DFT results

ScTiVO4 (space group P4_322)
functional: r2SCAN+U
net magnetic moment: 0.00 μB per atom

La9In4 (space group I4/m)
functional: r²SCAN
nearest neighbours (La–In): 3.27 Å

KCuF6 (space group R-3m)
functional: r²SCAN
mean electron effective mass: 3.70 electron masses

(C6H10O4N2)Cl2 (space group P-1)
functional: r2SCAN+rVV10
electrons per atom (filled shells, N 2p): 3.8
band centre from the valence band top (filled shells, N 2p): -8.91 eV
electrons per atom (filled shells, Cl 3p): 5.6
band centre from the valence band top (filled shells, Cl 3p): -2.56 eV

Tl2CdGeSe4 (space group I-42m)
functional: HSE
computed band gap: 1.12 eV
lab value: band gap = 1.52 eV (polycrystal, 300 K, optical absorption)

Mg2RuSi (space group P6_3/mmc)
functional: r²SCAN
nearest neighbours (Ru–Si): 2.39 Å
nearest neighbours (Mg–Ru): 2.83 Å

Rb2CeYSe4 (space group P2/m)
functional: r2SCAN+rVV10
electrons per atom (filled shells, Se 4p): 4.9
band centre from the valence band top (filled shells, Se 4p): -2.76 eV

Rb3TiF7 (space group P4/mbm), mobile electrons
functional: HSE06 + SOC
remark: The electrons are so heavy that they may hop rather than move in bands, which the calculation assumes
highest power factor over relaxation time (300 K): 1.3 ×10¹⁰ W/(m K² s)
highest power factor over relaxation time (600 K): 0.83 ×10¹⁰ W/(m K² s)
highest power factor over relaxation time (900 K): 0.59 ×10¹⁰ W/(m K² s)

LuCu3Fe4O12 (space group Im-3)
functional: r2SCAN+U
volume: 9.9 Å³ per atom
lab value: volume = 9.74 Å³/atom (300 K, diffraction)

KPuO3Cl (space group P2_1/m)
functional: r²SCAN
energy above hull: 10 meV/atom
cohesive energy: 4.85 eV/atom
density: 5.06 g/cm³
formation energy with spin-orbit coupling: -2.590 eV/atom

Ti7TaN8 (space group Fm-3m), isolated Cu solute atom
functional: r²SCAN
remark: it replaces Ta; with a chemical potential of -1.56 eV for the replaced atom
heat of solution from its element: 1.22 eV

TaTiCoRu5 (space group Pm)
functional: SevenNet-0 (machine-learned potential)
shear modulus (Hill average): 36.78 GPa
Young's modulus (Hill average): 104.8 GPa
highest zone-centre vibration of the computed cell: 212.9 cm⁻¹
energy of mixing from TaTiCo6 and TaTiRu6 in the Pmm2 structure: 6.596 meV/atom
Poisson's ratio (Hill average): 0.424
longitudinal speed of sound in a polycrystal: 4.931 km/s

ZnMnIn2F6 (space group Fm-3m)
functional: r2SCAN+U
gap slope with pressure: -18.4 meV/GPa
computed gap slope with log volume: 1.47 eV
computed least direct gap slope with log volume: 1.46 eV
log moment slope with log volume: 0.01
hydrostatic bulk modulus: 79.6 GPa

Sc2CF2 (space group P-3m1), native C interstitial
functional: HSE
transition level above valence band (+4/+3): 0.57 eV
transition level below conduction band (+4/+3): 1.29 eV
transition level above valence band (+3/+2): 0.77 eV
transition level below conduction band (+3/+2): 1.08 eV
transition level above valence band (+2/+1): 0.95 eV
transition level below conduction band (+2/+1): 0.91 eV

Sc6BiSe3 (space group P2_1/m)
functional: r2SCAN+rVV10
density of states within about 0.4 eV of the Fermi level: 0.655 states/eV per atom

Y6MnGe2S14 (space group P3)
functional: HSE
computed band gap: 2.70 eV

W on Si(111)
functional: r2SCAN with HSE06 band edges
electron barrier: 0.54 eV
hole barrier: 0.58 eV
lab value: W on Si: Schottky barrier for electrons = 0.67 eV (300 K, n-type, approximate), Schottky barrier for holes = 0.45 eV (p-type Si)

I41md NbP(001) on Fd-3m LiGa(100)
functional: r2SCAN+rVV10
shortest distance across: 2.44 Å

EuCuSeF (space group P4/nmm)
functional: r²SCAN
distance to the next valence band of its spin: 0.00 eV
distance to the valence top of the other spin: 1.33 eV

Y2IrSn (space group P21/m)
functional: r²SCAN
remark: metallic, and in good metals electrons carry most of the heat
bulk over shear modulus: 2.24
longitudinal sound speed: 3.93 km/s
transverse sound speed: 2.08 km/s
mean sound speed: 2.32 km/s
Debye temperature: 237 K
minimum lattice thermal conductivity: 0.53 W/(m K)

Y3Pd2AgIn3 (space group P-62m)
functional: r²SCAN
elastic constant (C11): 144 GPa
elastic constant (C12): 56.1 GPa
elastic constant (C13): 75.4 GPa
elastic constant (C33): 101 GPa
elastic constant (C44): 50.8 GPa

IrBiAs (space group P2_1/c)
functional: GW (G0W0 from HSE06)
quasiparticle weight at valence top: 0.80
quasiparticle weight at conduction bottom: 0.78

a-(Al0.61B0.39)2O3
functional: r2SCAN+rVV10
remark: a learned potential made the glass
mean Born charge (Al): 2.76 e
mean Born charge (B): 2.19 e
mean Born charge (O): -1.69 e

YZrIr2Al (space group I-4m2)
functional: PET-OMat-S (machine-learned potential)
lowest optical phonon at the zone centre (negative if imaginary): 86.27 cm⁻¹